Computed values

crystal & space group & theory & B_0 [GPa] & experiment \\
\hline
rhombohedral Ga2Ti5N3 & R-3m & DFT (r2SCAN) & 185 & - \\
cubic K3PoF & Pm-3m & r²SCAN+rVV10 & 23 & - \\
monoclinic Zr7As4 & C2/m & DFT (r2SCAN) & 133 & - \\
TiMnGa & P63/mmc & DFT (r2SCAN) & 106 & - \\
tetragonal Pt7ZnSi2 & I4/mmm & DFT-PBEsol & 234 & - \\
magnetite (Fe3O4) & - & vdW-DF2 & 154 & bulk modulus = 181 GPa (cubic inverse spinel, 300 K, X-ray diffraction in diamond anvil cell) \\
BaCaRh2In4 & Amm2 & DFT (r2SCAN) & 57 & - \\
rhombohedral Ti3Mo2 & R-3m & DFT-PBEsol & 164 & - \\
tetragonal La2Pt2Sn & P4/mbm & DFT (r2SCAN) & 92 & - \\
cubic Ru2GaAl & Fm-3m & DFT (r2SCAN) & 226 & - \\
monoclinic Ti2(PO4)2(SO4) & Pc & r²SCAN+rVV10 & 57 & - \\
Ti3MoN2 & Imm2 & DFT-PBEsol & 203 & - \\
rhombohedral Sr2Mg16Zn & R3m & DFT (r2SCAN) & 35 & - \\
rhombohedral Y3Au2Al7 & R-3m & DFT (r2SCAN) & 99 & - \\
orthorhombic Y2GaGe & Amm2 & PET-MAD-S 1.6 (machine-learned potential) & 67 & - \\
tetragonal La3Co2B2N3 & I4/mmm & DFT (r2SCAN) & 161 & - \\
CuP2S6 & C2/c & DFT (r2SCAN) & 30 & - \\
tetragonal Sc2MgAg2Au2In & P-4m2 & DFT (r2SCAN) & 100 & - \\
pyrope (Mg3Al2Si3O12) & - & SCAN & 180 & bulk modulus = 173 GPa (pyrope) \\
cubic Sm3Ni6Ga2 & Im-3m & DFT (r2SCAN) & 103 & - \\
monoclinic Sb3AsO6 & P21 & r²SCAN+rVV10 & 21 & - \\
trigonal Zr6N & P-31m & PET-MAD-S 1.6 (machine-learned potential) & 99 & - \\
tetragonal Ca2Ir4Ge3As & P-4m2 & DFT (r2SCAN) & 149 & - \\
rhombohedral InVF6 & R-3 & r²SCAN+U & 25 & - \\